DFT results

CrB-type VB (space group Cmcm), +2.4% biaxial strain in the (100) plane; DFT (PBEsol) (remark: without LO-TO splitting); highest phonon wavenumber at q = 0 (without LO–TO splitting): 738 cm-1
MoNa₂O₂Te₂ (space group C2/c, no. 15); DFT (PBEsol) (remark: without LO-TO splitting); highest phonon wavenumber at q = 0 (without LO–TO splitting): 896 cm-1
H₇LaMg₂ (space group P4₁2₁2, no. 92); DFT (r2SCAN) (remark: without LO-TO splitting); highest phonon wavenumber at q = 0 (without LO–TO splitting): 1320 cm-1
CsNbO₃ (space group R3m, no. 160); DFT (PBEsol) (remark: without LO-TO splitting); highest phonon wavenumber at q = 0 (without LO–TO splitting): 637 cm-1
Mg5PdIn (space group P4/mmm); MACE-MPA-0 (machine-learned potential) (remark: without LO-TO splitting); highest phonon wavenumber at q = 0 (without LO–TO splitting): 247 cm-1
Al₂Pd₇Sr₃ (space group R-3m, no. 166); PET-OMat-S (machine-learned potential) (remark: without LO-TO splitting); highest phonon wavenumber at q = 0 (without LO–TO splitting): 353 cm-1
TaTe₄ (space group P4/mcc, no. 124), applied [110]–[001] shear of +2.25%; DFT (r2SCAN) (remark: without LO-TO splitting); highest phonon wavenumber at q = 0 (without LO–TO splitting): 177 cm-1
CaAg2P4O12 (space group P4/nbm); DFT (r2SCAN) (remark: without LO-TO splitting); highest phonon wavenumber at q = 0 (without LO–TO splitting): 1249 cm-1
C₄Ge₂Hf₃Pb₃ (space group Pmm2, no. 25); PET-OMAD-S (machine-learned potential) (remark: without LO-TO splitting); highest phonon wavenumber at q = 0 (without LO–TO splitting): 602 cm-1
BiCuTe₂ (space group Pnma, no. 62); r2SCAN+rVV10 (remark: without LO-TO splitting); highest phonon wavenumber at q = 0 (without LO–TO splitting): 177 cm-1
HMgPRa (space group P3m1, no. 156), in the RaMgAsH lattice; DFT (r2SCAN) (remark: without LO-TO splitting); highest phonon wavenumber at q = 0 (without LO–TO splitting): 1023 cm-1
SrTb2O4 (space group Pnma); DFT (r2SCAN) (remark: without LO-TO splitting); highest phonon wavenumber at q = 0 (without LO–TO splitting): 616 cm-1
NaO₃Ta (space group R-3c, no. 167); B3LYP (remark: without LO-TO splitting); highest phonon wavenumber at q = 0 (without LO–TO splitting): 947 cm-1
hexagonal BaO₃Ti; hybrid DFT (HSE06) (remark: without LO-TO splitting); highest phonon wavenumber at q = 0 (without LO–TO splitting): 795 cm-1 [observed: BaO3Ti (P4mm): highest zone-centre phonon 515 cm⁻¹ (single crystal, Raman)]
NScZr (space group P-6m2, no. 187), -1.5% (11-20) biaxial strain; PET-MAD-S 1.6 (machine-learned potential) (remark: without LO-TO splitting); highest phonon wavenumber at q = 0 (without LO–TO splitting): 560 cm-1
BiF₁₁La₂ (space group Ibam, no. 72); DFT (r2SCAN) (remark: has imaginary modes; without LO-TO splitting); highest phonon wavenumber at q = 0 (without LO–TO splitting): 566 cm-1
Mg3ZnGe2O8 (space group R-3m); DFT (PBEsol) (remark: without LO-TO splitting); highest phonon wavenumber at q = 0 (without LO–TO splitting): 741 cm-1
Ge₃N₂O₃ (space group Cmcm, no. 63); DFT (r2SCAN) (remark: without LO-TO splitting); highest phonon wavenumber at q = 0 (without LO–TO splitting): 894 cm-1
Sn2GeSe3 (space group P3m1); MACE-MPA-0 (machine-learned potential) (remark: doubtful; without LO-TO splitting); highest phonon wavenumber at q = 0 (without LO–TO splitting): 166 cm-1
Pd4Mn5 (space group Immm); MACE-MPA-0 (machine-learned potential) (remark: not the ground state; without LO-TO splitting); highest phonon wavenumber at q = 0 (without LO–TO splitting): 199 cm-1
BaS₃Si (space group C2/m, no. 12); DFT (r2SCAN) (remark: without LO-TO splitting); highest phonon wavenumber at q = 0 (without LO–TO splitting): 588 cm-1
BaFMgN (space group P4/nmm, no. 129); PET-MAD-S 1.6+D3(BJ) (machine-learned potential) (remark: without LO-TO splitting); highest phonon wavenumber at q = 0 (without LO–TO splitting): 511 cm-1
SrBi2O3(TeO3) (space group R3); DFT (r2SCAN) (remark: without LO-TO splitting); highest phonon wavenumber at q = 0 (without LO–TO splitting): 702 cm-1
Hf2ZrN (space group Cmmm), +1.2% uniaxial strain along [010]; MACE-MPA-0 (machine-learned potential) (remark: without LO-TO splitting); highest phonon wavenumber at q = 0 (without LO–TO splitting): 397 cm-1